Simulation summary

Q: What does DFT-r2SCAN give for niobium at the titanium position in intermetallic TiRh₃ (Pm3̄m, #221) (1 in 8)?
A: The lattice constant a is 3.826 Å, the mean distance from the doped site to its 12 nearest neighbours is 2.716 Å and the change in volume per atom is 0.451 %.

Q: What does r²SCAN+rVV10 give for cubic K₂O(111) covered by cubic Li₂S(111)?
A: The work of separation is 0.548 J/m², the shortest distance across is 1.78 Å and the interface dipole is 0.980 eV.

Task: estimate the DFT-r2SCAN result for La2Ir2Si2C (C2/m).
Answer: elastic constant (C44) 93.5 GPa, elastic constant (C55) 37.2 GPa, elastic constant (C66) 57.4 GPa, elastic constant (C15) -11.6 GPa, elastic constant (C25) 3.8 GPa and elastic constant (C35) -31.4 GPa

Task: estimate the DFT-r2SCAN result for intermetallic ScHfMn₃Co (Cm, #8).
Answer: shear modulus 76 GPa and Young's modulus 181 GPa

In experiments on BeS (F-43m), the density is 2.36 g/cm³ (ZnS type).
Q: What does HSE06+D3 give for zinc-blende BeS (F-43m)?
A: The theoretical least direct gap is 6.85 eV, the density is 2.47 g/cm³ and the energy above competing phases is -1215 meV/atom.

Task: estimate the PET-OMat-S (machine-learned potential) result for scandium tungsten boride (ScW₂B₆) (P6/mmm, #191).
Answer: energy of formation -0.45 eV/atom

Q: What does DFT-r2SCAN give for intermetallic NbNiIrAl (I4̄m2, #119)?
A: The quadrupole coupling size (Ni) is 27.5 MHz, the highest NQR line (Ni) is 13.7 MHz, the field gradient Vzz (Al) is 1.38 ×10²¹ V/m², the field gradient's asymmetry (Al) is 0.00, the quadrupole coupling size (Al) is 4.89 MHz and the highest NQR line (Al) is 1.47 MHz.

Q: What does r²SCAN+rVV10+SOC give for Cd₃HgS₂Te₂ (P3m1, #156) (+2% uniaxial strain along [0001], other dimensions held)?
A: The energy relative to the unstrained cell is 2.986 meV/atom and the uniaxial stress, positive in tension is 1.606 GPa.

Task: estimate the r²SCAN+rVV10 result for C₆H₄AgNO₂ (P2₁/c, #14).
Answer: mean Bader basin volume (Ag) 19.9 Å³, mean Bader basin volume (C) 8.8 Å³, mean Bader basin volume (O) 15.2 Å³, mean Bader basin volume (N) 12.2 Å³ and mean Bader basin volume (H) 5.5 Å³

Q: What does vdW-DF-cx give for 1T-TiS2 (P-3m1) (+2.25% shear strain between [11-20] and [1-100])?
A: The density of states within about 0.2 eV of the Fermi level is 0.183 states/eV per atom, the mean Fermi velocity is 3.035 10⁵ m/s, the energy relative to the unstrained cell is 1.779 meV/atom and the shear stress is 1.359 GPa.

Task: estimate the optB88-vdW result for intermetallic Ni₂SnIn (P4/mmm, #123).
Answer: density of states within about 0.2 eV of the Fermi level 0.362 states/eV per atom and mean Fermi velocity 6.742 10⁵ m/s

Q: What does r²SCAN + spin-orbit coupling give for electrons in AgSnSbS4 (Imma) (remark: The undoped crystal's own electrons and holes change the coefficient by 10 μV/K or more up to 10¹⁹ per cm³ at 300 K, up to 10²⁰ at 600 K and up to 10²⁰ at 900 K, and the second set's often at heavier doping and lower temperature too. Those values hang on the gap, and on giving electrons and holes the same relaxation time. r2SCAN usually makes a gap too narrow. HSE06 gives these bands a gap of 0.43 eV)?
A: The Seebeck coefficient at 600 K (doping 1e+18 per cm³) is -62 μV/K, the Seebeck coefficient at 600 K (doping 1e+19 per cm³) is -76 μV/K and the Seebeck coefficient at 600 K (doping 1e+20 per cm³) is -119 μV/K.

Q: What does r²SCAN+rVV10 give for 1T-PtS₂ (0001) (terminated by S over Pt)?
A: The theoretical gap at face is 0.78 eV.

Task: estimate the r²SCAN+U result for gallium vanadium oxide (GaVO₃) (P2₁/m, #11).
Answer: nearest neighbours (Ga–O) 1.83 Å and nearest neighbours (V–O) 2.03 Å

Q: What does DFT-PBEsol give for intermetallic Li₂PdAl (F4̄3m, #216)?
A: The shear modulus is 33 GPa and the Young's modulus is 86 GPa.

Q: What does PBEsol, with HSE06's band energies give for ZnSiAsP (Cc) (carriers: electrons)?
A: The electron mobility from full matrix elements, along the best axis is 810 cm²/(V s), the weighted electron mobility, the mobility times the density-of-states mass to the power 3/2 is 180 cm²/(V s), the momentum relaxation time of electrons is 130 fs, the size of the Seebeck coefficient with 10¹⁸ electrons per cm³, by that model is 340 μV/K, the acoustic phonons' share of the electrons' resistance, to the nearest 5% is 25 % and the electrons' density-of-states mass on HSE06's bands is 0.44 mₑ.

Task: estimate the r²SCAN with HSE06's shift result for a-Hf₂₂.₅Mg₁₆.₃O₆₁.₂ (remark: a learned potential made the glass).
Answer: theoretical Tauc gap 5.715 eV and refractive index at 633 nm 1.945

Q: What does DFT-HSE06 give for PuPO (Cmcm, #63)?
A: The theoretical band gap is 0.00 eV.

Task: estimate the HSE06 + spin-orbit coupling result for electrons in SnP3O9 (P312).
Answer: Seebeck coefficient at 300 K (doping 1e+18 per cm³) -522 μV/K, Seebeck coefficient at 300 K (doping 1e+19 per cm³) -326 μV/K, Seebeck coefficient at 300 K (doping 1e+20 per cm³) -147 μV/K and Seebeck coefficient at 300 K (doping 1e+21 per cm³) -23 μV/K

In experiments on MnTiO3 (MnTiO3 II (corundum structure)), the Curie-Weiss temperature is -175 K (powder, magnetic susceptibility). In experiments on MnTiO3 (R-3), the highest magnon energy is 10.7 meV (at 2 K, by inelastic neutron scattering).
Q: What does r²SCAN+U give for manganese titanium oxide (MnTiO₃) (P1̄, #2)?
A: The mean field temperature is 97 K, the Curie Weiss temperature is -83 K and the magnon bandwidth is 11 meV.

Task: estimate the DFT-r2SCAN result for BaSiO3 (C2/c).
Answer: elastic constant (C46) 2.9 GPa

Task: estimate the DFT-r2SCAN result for NaPbB₅O₉ (P2₁/c, #14).
Answer: elastic constant (C44) 18.5 GPa, elastic constant (C55) 30.8 GPa, elastic constant (C66) 33.5 GPa, elastic constant (C15) 15.7 GPa, elastic constant (C25) 0.0 GPa and elastic constant (C35) -10.4 GPa

Q: What does DFT-r2SCAN give for intermetallic ScRhPtIn (I4̄m2, #119)?
A: The bulk modulus is 164 GPa.

Task: estimate the DFT-r2SCAN result for scandium palladium antimonide (Sc₃Pd₁₂Sb) (P4/mmm, #123).
Answer: interband ε2 (0.5 eV) 45, interband ε2 (0.75 eV) 37, interband ε2 (1 eV) 29, interband ε2 (1.25 eV) 25, interband ε2 (1.5 eV) 23 and interband ε2 (2 eV) 25

Task: estimate the DFT-r2SCAN result for intermetallic UMn₂Al₁₀ (Cmcm, #63).
Answer: states at the Fermi level per eV per atom of its element (U 6d) 0.50, states at the Fermi level per eV per atom of its element (U 5f) 1.35, states at the Fermi level per eV per atom of its element (Mn 3d) 0.89 and states at the Fermi level per eV per atom of its element (Al 3p) 0.18

Task: estimate the a dielectric-dependent hybrid + spin-orbit coupling result for the junction between β-(Al0.125Ga0.875)2O3 and β-Ga2O3 (substrate: β-(Al0.125Ga0.875)2O3(001)) (remark: this method failed a lab check: barrier for holes).
Answer: hole barrier from the first layer into the second -0.0134 eV

Q: What does DFT-r2SCAN give for yttrium iridium zinc germanide (Y₂Ir₃ZnGe₄) (P4̄m2, #115)?
A: The electrons per atom (filled shells, Ge 4s) is 1.4, the band centre from the Fermi level (filled shells, Ge 4s) is -9.58 eV, the electrons per atom (filled shells, Ge 4p) is 3.0 and the band centre from the Fermi level (filled shells, Ge 4p) is -3.96 eV.

Q: What does DFT-r2SCAN give for SrAl₂As₂O₇ (R32, #155)?
A: The field gradient Vzz (Sr) is -2.47 ×10²¹ V/m², the field gradient's asymmetry (Sr) is 0.00, the quadrupole coupling size (Sr) is 18.2 MHz, the highest NQR line (Sr) is 3.03 MHz, the field gradient Vzz (Al) is -1.56 ×10²¹ V/m² and the field gradient's asymmetry (Al) is 0.00.

Experiment gives CdCr2Se4 (Fd-3m) a Debye temperature of 360 K (spinel, 90 K).
Task: estimate the DFT-r2SCAN result for spinel CdCr₂Se₄.
Answer: highest phonon frequency 289 cm-1, mean phonon frequency 169 cm-1, Debye temperature of the mean phonon frequency 325 K, widest phonon gap 16 cm-1, zero point energy 31.5 meV/atom and isochoric specific heat at 298 K 0.308 J/(g K)

Task: estimate the r²SCAN with HSE06 band edges result for potassium at the barium position in BaZn₂Si₂O₇ (Cmcm, #63) (remark: further charges may be stable).
Answer: emission width at 300 K (electron capture at charge 0) 0.76 eV

Task: estimate the DFT-r2SCAN result for calcium tin sulfide (Ca₅SnS₆) (C2/m, #12).
Answer: elastic constant (C46) 12.0 GPa

Task: estimate the PET-OMat-S (machine-learned potential) result for Ga₃P₂As (I4̄m2, #119) (-1% biaxial strain in the (001) plane).
Answer: energy relative to the unstrained cell 1.679 meV/atom and mean in-plane stress, positive in tension -1.253 GPa